Simulation summary

Crystal; Symmetry; Case; Method; Electronic heat capacity coefficient γ [mJ/(mol K²)]; experiment
MoAl; #129; -; PBEsol+DMFT; 2.392; -
Hf2CoRh; #123; -; PBEsol+DMFT; 13.044; -
Ti2Se; #194; on the lattice of Hf2Se; PBEsol+DMFT; 7.377; -
MoP; P-6m2; -1% biaxial strain in the (11-20) plane; PBEsol+DMFT; 2.012; MoP (P-6m2): Sommerfeld coefficient = 2.38 mJ/(mol K²) (from the heat capacity, on a single crystal)
trinickel silicide (Ni3Si); #221; +6.75% shear strain between [110] and [001]; PBEsol+DMFT; 7.220; -
Pt2Ni2CuRu3; #69; +2% biaxial strain in the (001) plane; PBEsol+DMFT; 46.424; -
CoNiAl2; #225; -; PBEsol+DMFT; 11.388; -
IrCo5; #189; -; PBEsol+DMFT; 68.22; -
CoFe7; #225; -; PBEsol+DMFT; 62.280; -
Hf4Ir3RhCo4Ga4; #215; -; PBEsol+DMFT; 76.18; -
RbNiH; #63; -; PBEsol+DMFT; 8.178; -
RuAgZnSn; #216; -; PBEsol+DMFT; 6.464; -
Ta3V2CN4; #156; -; PBEsol+DMFT; 8.57; -
Ca2MgRh2; #12; -; PBEsol+DMFT; 4.930; -
Pt3Ni2Al; #65; -; PBEsol+DMFT; 30.768; -
RuCu8; #139; -; PBEsol+DMFT; 17.361; -
HfTiV4Mn6; #139; -; PBEsol+DMFT; 44.22; -
CoWS2Se2; #164; -; PBEsol+DMFT; 13.716; -
manganese disilicide (MnSi2); #123; -; PBEsol+DMFT; 5.136; -
La2PdNiSb2; #187; -; PBEsol+DMFT; 6.306; -
MnCo5Al6; Cmmm; -; PBEsol+DMFT; 37.61; -
Ba2CuPd5O8; #115; -; PBEsol+DMFT; 12.29; -
NbMnSb; P4/nmm; -; PBEsol+DMFT; 9.180; -
Ru2CoAg(11-20) slab; #156; 4.0 Å film; PBEsol+DMFT; 77.16; -